Computed values

* tetragonal LaNi2Si2 (I4/mmm): DFT (PBEsol) lowest ω_opt(Γ) (< 0 if imaginary) 93.39 cm-1, average linear CTE at 300 K 10.17 10⁻⁶/K, mode-averaged Grüneisen parameter at T = 300 K 1.656, heat capacity at 300 K under constant pressure 117.95 J/(mol K), entropy S at T = 298.15 K 150.65 J/(mol K)
* cubic Li2AuGa (F-43m): PET-OMAD-S (machine-learned potential) lowest ω_opt(Γ) (< 0 if imaginary) 133.8 cm-1, average linear CTE at 300 K 21.72 10⁻⁶/K, mode-averaged Grüneisen parameter at T = 300 K 1.719, heat capacity at 300 K under constant pressure 91.88 J/(mol K), entropy S at T = 298.15 K 123.28 J/(mol K)
* tetragonal Hf2TiN3 (I4/mmm): DFT (PBEsol) lowest ω_opt(Γ) (< 0 if imaginary) 125.2 cm-1, average linear CTE at 300 K 5.964 10⁻⁶/K, mode-averaged Grüneisen parameter at T = 300 K 1.700, heat capacity at 300 K under constant pressure 117.90 J/(mol K), entropy S at T = 298.15 K 120.96 J/(mol K)
* matlockite-type BaFCl (P4/nmm): PET-OMAD-S (machine-learned potential) lowest ω_opt(Γ) (< 0 if imaginary) 77.34 cm-1, average linear CTE at 300 K 23.18 10⁻⁶/K, CTE perpendicular to c at 300 K 25.25 10⁻⁶/K, CTE ∥ c at 300 K 19.06 10⁻⁶/K, mode-averaged Grüneisen parameter at T = 300 K 1.792, heat capacity at 300 K under constant pressure 73.77 J/(mol K)
* hexagonal TiWN2 (P-6m2): PET-OMAD-S (machine-learned potential) lowest ω_opt(Γ) (< 0 if imaginary) 213.7 cm-1, average linear CTE at 300 K 5.050 10⁻⁶/K, CTE perpendicular to c at 300 K 5.174 10⁻⁶/K, CTE ∥ c at 300 K 4.803 10⁻⁶/K, mode-averaged Grüneisen parameter at T = 300 K 1.480, heat capacity at 300 K under constant pressure 73.28 J/(mol K)
* rhombohedral Al4C3 (R-3m), pressurized to 15 GPa: DFT (PBEsol) lowest ω_opt(Γ) (< 0 if imaginary) 164.9 cm-1, average linear CTE at 300 K 3.757 10⁻⁶/K, CTE perpendicular to c at 300 K 3.291 10⁻⁶/K, CTE ∥ c at 300 K 4.689 10⁻⁶/K, mode-averaged Grüneisen parameter at T = 300 K 1.027, heat capacity at 300 K under constant pressure 109.13 J/(mol K); vs observed: Al4C3 (R-3m) at ambient pressure: heat capacity = 116.1 J/(mol K) (298.15 K)
* rhombohedral GaAlN2 (R-3m): DFT (PBEsol) lowest ω_opt(Γ) (< 0 if imaginary) 194.6 cm-1, average linear CTE at 300 K 8.814 10⁻⁶/K, CTE perpendicular to c at 300 K 8.821 10⁻⁶/K, CTE ∥ c at 300 K 8.799 10⁻⁶/K, mode-averaged Grüneisen parameter at T = 300 K 1.926, heat capacity at 300 K under constant pressure 73.72 J/(mol K)
* hexagonal KZnAs (P6_3/mmc): DFT (PBEsol) lowest ω_opt(Γ) (< 0 if imaginary) 45.50 cm-1, average linear CTE at 300 K 21.06 10⁻⁶/K, CTE perpendicular to c at 300 K 8.688 10⁻⁶/K, CTE ∥ c at 300 K 45.79 10⁻⁶/K, mode-averaged Grüneisen parameter at T = 300 K 1.255, heat capacity at 300 K under constant pressure 73.59 J/(mol K)
* tetragonal NbMo2 (I4/mmm): DFT (PBEsol) lowest ω_opt(Γ) (< 0 if imaginary) 194.9 cm-1, average linear CTE at 300 K 4.971 10⁻⁶/K, CTE perpendicular to c at 300 K 4.837 10⁻⁶/K, CTE ∥ c at 300 K 5.240 10⁻⁶/K, mode-averaged Grüneisen parameter at T = 300 K 1.525, heat capacity at 300 K under constant pressure 70.71 J/(mol K)
* YPd2Sn (Fm-3m): DFT (PBEsol) lowest ω_opt(Γ) (< 0 if imaginary) 67.04 cm-1, average linear CTE at 300 K 18.64 10⁻⁶/K, mode-averaged Grüneisen parameter at T = 300 K 3.196, heat capacity at 300 K under constant pressure 103.92 J/(mol K), entropy S at T = 298.15 K 183.92 J/(mol K)
* Heusler ScPd2Al (Fm-3m): DFT (PBEsol) lowest ω_opt(Γ) (< 0 if imaginary) 101.2 cm-1, average linear CTE at 300 K 13.14 10⁻⁶/K, mode-averaged Grüneisen parameter at T = 300 K 2.283, heat capacity at 300 K under constant pressure 97.68 J/(mol K), entropy S at T = 298.15 K 140.00 J/(mol K)
* tetragonal NiRhAl2 (P4/mmm): DFT (PBEsol) lowest ω_opt(Γ) (< 0 if imaginary) 154.4 cm-1, average linear CTE at 300 K 10.34 10⁻⁶/K, mode-averaged Grüneisen parameter at T = 300 K 1.969, heat capacity at 300 K under constant pressure 91.84 J/(mol K), entropy S at T = 298.15 K 103.24 J/(mol K)
* HfAu2Al (Fm-3m): DFT (PBEsol) lowest ω_opt(Γ) (< 0 if imaginary) 83.43 cm-1, average linear CTE at 300 K 11.44 10⁻⁶/K, mode-averaged Grüneisen parameter at T = 300 K 2.367, heat capacity at 300 K under constant pressure 99.72 J/(mol K), entropy S at T = 298.15 K 189.04 J/(mol K)
* cubic CoSe2: PET-OMAD-S (machine-learned potential) lowest ω_opt(Γ) (< 0 if imaginary) 108.3 cm-1, average linear CTE at 300 K 11.49 10⁻⁶/K, mode-averaged Grüneisen parameter at T = 300 K 1.717, heat capacity at 300 K under constant pressure 71.10 J/(mol K), entropy S at T = 298.15 K 90.12 J/(mol K); vs observed: heat capacity = 75.6 J/(mol K) (298 K, slightly extrapolated from data up to 282 K, read from graph), standard entropy = 97.2 J/(mol K) (298 K, slightly extrapolated from data up to 282 K, read from graph)
* orthorhombic NbTiMo2 (Cmmm): DFT (PBEsol) lowest ω_opt(Γ) (< 0 if imaginary) 94.20 cm-1, average linear CTE at 300 K 6.526 10⁻⁶/K, mode-averaged Grüneisen parameter at T = 300 K 1.641, heat capacity at 300 K under constant pressure 96.60 J/(mol K), entropy S at T = 298.15 K 119.80 J/(mol K)
* cubic CoAsS (P2_13): PET-OMAD-S (machine-learned potential) lowest ω_opt(Γ) (< 0 if imaginary) 152.4 cm-1, average linear CTE at 300 K 8.374 10⁻⁶/K, mode-averaged Grüneisen parameter at T = 300 K 1.423, heat capacity at 300 K under constant pressure 65.73 J/(mol K), entropy S at T = 298.15 K 66.87 J/(mol K); vs observed: CoAsS (Pca21): heat capacity = 68.7 J/(mol K) (283 to 373 K, mean over range)
* HfTi2C3 (I4/mmm): DFT (PBEsol) lowest ω_opt(Γ) (< 0 if imaginary) 180.0 cm-1, average linear CTE at 300 K 5.727 10⁻⁶/K, mode-averaged Grüneisen parameter at T = 300 K 1.587, heat capacity at 300 K under constant pressure 108.84 J/(mol K), entropy S at T = 298.15 K 92.58 J/(mol K)
* tetragonal NbAs (I4_1md), pressurized to 5 GPa: DFT (PBEsol) lowest ω_opt(Γ) (< 0 if imaginary) 154.7 cm-1, average linear CTE at 300 K 5.450 10⁻⁶/K, mode-averaged Grüneisen parameter at T = 300 K 1.435, heat capacity at 300 K under constant pressure 45.52 J/(mol K), entropy S at T = 298.15 K 51.84 J/(mol K); vs observed: NbAs (Weyl semimetal phase, I41md) at ambient pressure: heat capacity = 46.08 J/(mol K) (single crystal, 300 K, thermal relaxation calorimetry)
* trigonal MgZnO2 (P3m1): PET-OMAD-S (machine-learned potential) lowest ω_opt(Γ) (< 0 if imaginary) 122.4 cm-1, average linear CTE at 300 K 3.680 10⁻⁶/K, mode-averaged Grüneisen parameter at T = 300 K 0.518, heat capacity at 300 K under constant pressure 77.52 J/(mol K), entropy S at T = 298.15 K 77.12 J/(mol K)
* Cs2AgInCl6 double perovskite: PET-OMAD-S (machine-learned potential) lowest ω_opt(Γ) (< 0 if imaginary) 37.65 cm-1, average linear CTE at 300 K 28.02 10⁻⁶/K, mode-averaged Grüneisen parameter at T = 300 K 1.858, heat capacity at 300 K under constant pressure 253.2 J/(mol K), entropy S at T = 298.15 K 466.0 J/(mol K)
* Heusler TiCu2In (Fm-3m): DFT (PBEsol) lowest ω_opt(Γ) (< 0 if imaginary) 137.4 cm-1, average linear CTE at 300 K 13.14 10⁻⁶/K, mode-averaged Grüneisen parameter at T = 300 K 1.960, heat capacity at 300 K under constant pressure 98.32 J/(mol K), entropy S at T = 298.15 K 142.16 J/(mol K)
* Ga2AlP2Sb (I-4m2): PET-OMAD-S (machine-learned potential) lowest ω_opt(Γ) (< 0 if imaginary) 65.81 cm-1, average linear CTE at 300 K 3.108 10⁻⁶/K, mode-averaged Grüneisen parameter at T = 300 K 0.386, heat capacity at 300 K under constant pressure 134.04 J/(mol K), entropy S at T = 298.15 K 175.86 J/(mol K)
* tetragonal Ga2AlAs2Sb (I-4m2): DFT (PBEsol) lowest ω_opt(Γ) (< 0 if imaginary) 54.75 cm-1, average linear CTE at 300 K 5.439 10⁻⁶/K, mode-averaged Grüneisen parameter at T = 300 K 0.663, heat capacity at 300 K under constant pressure 139.08 J/(mol K), entropy S at T = 298.15 K 200.10 J/(mol K)
* ferroelectric LiNbO3, pressurized to 4 GPa: PET-OMAD-S (machine-learned potential) lowest ω_opt(Γ) (< 0 if imaginary) 151.0 cm-1, average linear CTE at 300 K 10.36 10⁻⁶/K, mode-averaged Grüneisen parameter at T = 300 K 1.282, heat capacity at 300 K under constant pressure 95.15 J/(mol K), entropy S at T = 298.15 K 85.00 J/(mol K); vs observed: LiNbO3 (R3c) at ambient pressure: linear thermal expansion coefficient = 11.1 10⁻⁶/K (polycrystal, 293 K), heat capacity = 95.7 J/(mol K) (300 K); LiNbO3 (hexagonal, R3c) at ambient pressure: standard entropy = 85.4 J/(mol K) (298 K)